According to r2SCAN + SOC, Ag3BO3 (space group R-3c) (remark: The undoped crystal's own electrons and holes change the coefficient by 10 μV/K or more up to 10¹⁸ per cm³ at 900 K, and the second set's often at heavier doping and lower temperature too. Those values hang on the gap, and on giving electrons and holes the same relaxation time. r2SCAN usually makes a gap too narrow. HSE06 gives these bands a gap of 2.20 eV) has a undoped conductivity over relaxation time (a, 900 K) of 0.010 ×10¹⁸ per Ω m s and a undoped conductivity over relaxation time (c, 900 K) of 0.0084 ×10¹⁸ per Ω m s.

According to r2SCAN meta-GGA, L12 Al$_3$Y (space group Pm$\bar{3}$m, No. 221) has a formation energy of -0.44 eV per atom. Experiment gives Al3Y (P63/mmc) a formation enthalpy of -186 kJ/mol (at 298 K, by high-temperature Calvet calorimetry).

According to r2SCAN meta-GGA, the YSbS$_3$ (010) surface (space group P2$_1$/m, No. 11) (8.1 Å thick) has a surface ionization energy of 5.69 eV.

According to r2SCAN+rVV10, K2Se2 (space group P-62m) has a shear modulus of 9.8 GPa, a Young's modulus of 25.1 GPa, a Poisson ratio of 0.28, a density of 2.90 g/cm³, a hydrostatic bulk modulus of 19.0 GPa and a universal anisotropy index of 0.16.

According to r2SCAN meta-GGA, Al$_2$Be$_7$CoFe$_2$ (space group R$\bar{3}$m, No. 166) has a density of 4.22 g/cm³, an energy above competing phases of 48 meV/atom, a cohesive energy of 4.22 eV/atom and a states at Fermi level of 0.30 per eV per atom.

At the r2SCAN meta-GGA level, NbAlSr$_2$O$_6$ (space group Fm$\bar{3}$m, No. 225) (remark: doubtful: two programs disagree under PBEsol) shows a lowest optical phonon at the zone centre (negative if imaginary) of 59.85 cm⁻¹.

According to r2SCAN meta-GGA, Ir$_{12}$Ba$_2$Si$_7$ (space group P$\bar{6}$, No. 174) has an interband ε2 (0.5 eV) of 64, an interband ε2 (0.75 eV) of 32, an interband ε2 (1 eV) of 28, an interband ε2 (1.25 eV) of 30, an interband ε2 (1.5 eV) of 33 and an interband ε2 (2 eV) of 23.

At the r2SCAN+DMFT at 600 K with a fixed double counting level, Mn$_3$WDy$_3$CaB$_{16}$ (space group Pm, No. 6) (double counting: fixed, bands: r2scan, kelvin: 600) shows a resistivity's change with a tenth of the assumed scattering rate of 52 %.